{"compound": "RuWV₄", "space_group": "No. 123", "method": "r2SCAN", "V/N [Å^3/atom]": 13.6}
{"compound": "Bi₃LuO₆", "space_group": "No. 148", "method": "HSE06", "calculated direct band gap [eV]": 3.58, "calculated E_gap with SO coupling [eV]": 3.17, "calculated minimum direct band gap with spin-orbit coupling [eV]": 3.28}
{"compound": "Al₃Mn₂", "space_group": "No. 213", "system": "double counting: fixed, bands: r2scan, kelvin: 600", "method": "r2SCAN+DMFT at 600 K with a fixed double counting", "proportion of states on the magnetic ions at the poorer edge of the DMFT band gap, defined as 0 if the gap is absent or set by a broad band [%]": 0.00}
{"compound": "Bi2Ge3Te6", "space_group": "R3m", "method": "r2SCAN+rVV10", "ρλ along the worst axis [×10⁻¹⁶ Ω m²]": 280}
{"compound": "Sc2P", "space_group": "P4/nmm", "method": "r2SCAN", "second-order elastic constant C11 [GPa]": 171, "second-order elastic constant C12 [GPa]": 54.9, "second-order elastic constant C13 [GPa]": 49.7, "second-order elastic constant C33 [GPa]": 236, "second-order elastic constant C44 [GPa]": 71.4, "second-order elastic constant C66 [GPa]": 65.8}
{"compound": "CuAlTe₂(110) [I-42d]/InGaAs₂(100) [P-4m2] [zincblende (110)] interface", "method": "HSE06", "remark": "not checked against measurements", "valence-band offset (CuAlTe₂ minus InGaAs₂) [eV]": 0.01, "conduction-band offset (CuAlTe₂ minus InGaAs₂) [eV]": 1.53}
{"compound": "Ta₂Al₂Cu₃CaO₁₂", "space_group": "No. 201", "method": "r2SCAN", "maximum on-site magnetic moment [Bohr magnetons]": 0.66, "magnetisation μ_0M [T]": 0.00, "E(lowest non-FM order) − E(FM) [meV per magnetic atom]": -2}
{"compound": "AgPd₈Fe₂", "system": "thin film exposing the (100) face, thickness ≈ 13 Å, indices referred to the ordered cell", "method": "PBEsol", "density of states within about 0.2 eV of the Fermi energy [states/eV per atom]": 0.784, "DOS spin polarization near E_F [%]": -38.26, "maximum atom-resolved spin moment [Bohr magnetons]": 3.405}
{"compound": "CdMg₅O₆", "space_group": "No. 12", "method": "r2SCAN shifted to the HSE06 gap", "long-wavelength limit of the optical refractive index n_∞": 1.78, "high-frequency relative permittivity": 3.17, "n at 589 nm": 1.80, "zero-frequency electronic birefringence Δn(0)": 0.004, "refractive-index anisotropy at 589 nm": 0.004, "Abbe number V_d": 48}
{"compound": "Al₂BAs₃", "space_group": "No. 119", "method": "mBJ", "calculated E_gap [eV]": 1.47}
{"compound": "TlHgMg₂Li₄", "space_group": "No. 115", "method": "r2SCAN", "average Li Bader charge [e]": 0.85, "average Mg Bader charge [e]": 1.22, "average Hg Bader charge [e]": -2.95, "average Tl Bader charge [e]": -2.88}
{"compound": "La3Pt2Zn4", "space_group": "C2/m", "method": "r2SCAN", "n(Zn 3d) per atom summed over filled states": 9.9, "centroid of the occupied Zn 3d PDOS (E_F = 0) [eV]": -7.46}
{"compound": "PdTa", "space_group": "No. 129", "method": "r2SCAN", "coefficient of thermal expansion (CTE) in the a direction at 300 K [×10⁻⁶ K⁻¹]": 6.0, "b-axis CTE at 300 K [×10⁻⁶ K⁻¹]": 6.0, "coefficient of thermal expansion (CTE) in the c direction at 300 K [×10⁻⁶ K⁻¹]": 9.7}
{"compound": "CuNi₆Fe", "space_group": "No. 187", "method": "r2SCAN", "Drude plasma energy ħΩ_p [eV]": 6.07, "Fermi-surface rms average of v_F [×10⁵ m/s]": 4.97, "ρ_0 × λ [×10⁻¹⁶ Ω m²]": 8.91, "lowest Drude plasma frequency [eV]": 5.88, "ω_p,max [eV]": 6.16, "ρ × λ (best axis) [×10⁻¹⁶ Ω m²]": 8.32}
{"compound": "Mn₂WTi", "space_group": "No. 225", "method": "r2SCAN", "imaginary part of the dielectric constant due to interband transitions at 3 eV": 35, "imaginary part of the dielectric constant due to interband transitions at 5 eV": 17}
{"compound": "WZn₂MgO₆", "space_group": "No. 146", "method": "r2SCAN", "incompressibility [GPa]": 157}
{"compound": "Rb2UOS3", "space_group": "Immm", "method": "r2SCAN shifted to the HSE06 gap with spin–orbit coupling", "RI at 589 nm (along a)": 2.53, "refractive index at 589 nm for light polarized along b": 2.21, "refractive index n_c at 589 nm": 2.94}
{"compound": "AmLi₃As₂", "space_group": "No. 164", "method": "r2SCAN", "net magnetization [μB per atom]": 0.00}
{"compound": "Hf2Ni2Ga", "space_group": "Cmmm", "method": "r2SCAN", "Hf-5d N(E_F) per eV per Hf atom": 0.78, "Ni-3d N(E_F) per eV per Ni atom": 0.33, "Ga-4s N(E_F) per eV per Ga atom": 0.035, "Ga-4p N(E_F) per eV per Ga atom": 0.38}
{"compound": "anti-CdI2-type Ti₂O", "system": "absolute temperature 600 K", "method": "r2SCAN", "force from third-order IFCs as % of that from second-order IFCs at classical thermal displacements": 20, "percentage contribution of four-phonon processes to the scattering of heat-carrying phonons": 8, "100 × κ_C/(κ_P + κ_C)": 1}
{"compound": "Fr2ZnGe", "space_group": "Cmcm", "method": "r2SCAN shifted to the HSE06 gap", "long-wavelength limit of the optical refractive index n_∞": 3.23, "high-frequency relative permittivity": 10.5, "n at 589 nm": 3.68, "zero-frequency electronic birefringence Δn(0)": 0.581, "refractive-index anisotropy at 589 nm": 0.813, "photon energy hν at the 1 per micron onset of direct absorption [eV]": 0.97}
{"compound": "TiCs₂Po₃O₁₂", "space_group": "No. 166", "method": "r2SCAN", "absolute value of the nuclear quadrupole coupling constant of titanium [MHz]": 2.81, "highest pure quadrupole resonance frequency of titanium [MHz]": 0.602, "principal EFG component V_zz at the Po site [×10²¹ V/m²]": -28.3, "EFG asymmetry parameter η at the Po site": 0.21}
{"compound": "CuIrAg₄", "space_group": "No. 97", "method": "r2SCAN", "mass density [g/cm^3]": 11.29, "average nearest-neighbor distance ⟨d_NN⟩ [Å]": 2.635, "lattice parameter a [Å]": 6.397, "lattice constant c [Å]": 4.941, "avg. NN distance at the Ag site (15 neighbors) [Å]": 3.070}
{"compound": "VGaSe₃", "space_group": "No. 11", "method": "HSE06", "calculated direct band gap [eV]": 1.40}
{"compound": "a-In₁₈Zn₁₆.₃Sn₇.₅O₅₈.₂", "method": "r2SCAN+rVV10", "remark": "a learned potential made the glass", "average Born dynamical charge of indium [e]": 3.25, "average Born dynamical charge of oxygen [e]": -2.11, "average Born dynamical charge of tin [e]": 3.90, "average Born dynamical charge of zinc [e]": 2.16}
{"compound": "rock-salt ZrAs", "method": "r2SCAN", "incompressibility [GPa]": 126}
{"compound": "Rb₂GeOSeS", "space_group": "No. 12", "method": "r2SCAN+rVV10", "hull distance [meV atom⁻¹]": 27, "atomisation energy per atom [eV/atom]": 3.77, "mass density [g/cm^3]": 3.64}
{"compound": "Cs₃Sb₂Br₉", "space_group": "No. 164", "system": "at the r2SCAN+rVV10 geometry", "method": "DD-RSH-CAM with spin-orbit coupling", "calculated E_gap [eV]": 2.97, "lab value": "optical gap 2.66 eV (powder, exciton absorption peak)"}
{"compound": "VO(HPO4)·4H2O", "space_group": "P-1", "method": "r2SCAN+U+rVV10", "opposite-spin valence band edge below the VBM [eV]": 1.70, "absolute difference between majority- and minority-spin CBM energies [eV]": 0.75}
{"compound": "Ga₂SrSi₂O₈", "space_group": "No. 14", "system": "substitutional Al on the Si site, 4e Wyckoff site, (x, y, z) = (0.06, 0.08, 0.74)", "method": "r2SCAN with HSE06 band edges", "remark": "further charges may be stable", "PL FWHM (300 K, electron capture, initial charge 0) [eV]": 0.75}
{"compound": "Pb3O4", "space_group": "P42/mbc", "method": "PBE", "V/N [Å^3/atom]": 19.8, "lab value": "volume 18.20 Å³/atom (293 K, diffraction)"}
{"compound": "CdSbS₂Cl", "space_group": "No. 62", "system": "substitutional Sm on the Cd site, at the chemical potential limit most favorable to the defect", "method": "r2SCAN with HSE06 band edges", "defect formation energy at mid-gap [eV]": 0.63}